DFT results

Formula; Symmetry; Case; Functional; Formation enthalpy [eV/atom]; lab value
Na2FeAgAs2; P-4m2, tetragonal; -; r2SCAN meta-GGA; -0.33; -
AgGaGeS4 (AGGS); I-4, tetragonal; -; r2SCAN+rVV10; -0.53; -
CsPbF3; Pna21; -; r2SCAN meta-GGA; -2.70; -
NaFeCrO4; Pc, monoclinic; -; r2SCAN+U; -1.87; -
TiMo2; I4/mmm; -; PET-MAD-S 1.6 (machine-learned potential); -0.18; -
LiAl3; I4/mmm, tetragonal; -; PET-MAD-S 1.6 (machine-learned potential); -0.06; -
PuRu2Si2; I4/mmm, tetragonal; -; r2SCAN meta-GGA; -0.83; -
CaAsN; Pnma, orthorhombic; -; r2SCAN meta-GGA; -0.63; -
LiBC3; Cmmm, orthorhombic; -; DFT (PBEsol); -0.18; -
Cd8Si25C25; P3m1, trigonal; -; DFT (PBEsol); -0.20; -
Cs3Sc3Zr2S10; Cm, monoclinic; -; r2SCAN+rVV10; -2.02; -
Sn2Te; P-3m1; no spin; r2SCAN meta-GGA; 0.01; -
AuInS2; R-3m, rhombohedral; -; r2SCAN meta-GGA; -0.53; -
Li2Er3Rh5; R-3m, rhombohedral; -; r2SCAN meta-GGA; -0.61; -
Pd2Ga; I4/mmm; -; r2SCAN meta-GGA; -0.57; Pd2Ga (Pnma): formation enthalpy = -193 kJ/mol (by high-temperature direct synthesis calorimetry)
purple plague (AuAl2); -; -; r2SCAN meta-GGA; -0.48; formation enthalpy = -30.2 kcal/mol, or -0.437 eV/atom (298 K)
Pb4GeTe5; R-3m, rhombohedral; -; r2SCAN+rVV10; -0.38; -
PaO2(IO3); Pmn2_1, orthorhombic; -; r2SCAN meta-GGA; -2.02; -
VGeSi; P4/nmm, tetragonal; -; DFT (PBEsol); -0.36; -
TiAl (titanium aluminide); P-3m1, trigonal; -; SevenNet-l3i5 (machine-learned potential); -0.22; TiAl (P4/mmm): formation enthalpy = -72.4 kJ/mol (from fcc Al and alpha-Ti)
TiTaGe2; P4/mmm, tetragonal; -; r2SCAN meta-GGA; -0.15; -
D019 WCo3; P6_3/mmc, hexagonal; -; DFT (PBE); -0.09; -
PaPtP; P-6m2; -; DFT (PBEsol); -1.18; -
TlAlO2; R32, rhombohedral; -; r2SCAN meta-GGA; -2.33; -
MoS4 (molybdenum tetrasulfide); R-3, rhombohedral; -; r2SCAN meta-GGA; -0.19; -
delafossite Ag3Zn2SbO6; -; -; r2SCAN+rVV10; -1.16; -
Li2Y2Ag; P4/nmm, tetragonal; -; DFT (PBE); -0.11; -
W2VN3; P-6m2, hexagonal; -; r2SCAN meta-GGA; -0.60; -
CsAlTi2O6; R3m; -; r2SCAN meta-GGA; -3.07; -
MgBe2Nb2S6; Pm; -; r2SCAN meta-GGA; -1.34; -
Rb2Au3Bi; R3m, rhombohedral; -; r2SCAN+rVV10; -0.27; -
LiRh6SiP3; P-6m2, hexagonal; -; r2SCAN meta-GGA; -0.85; -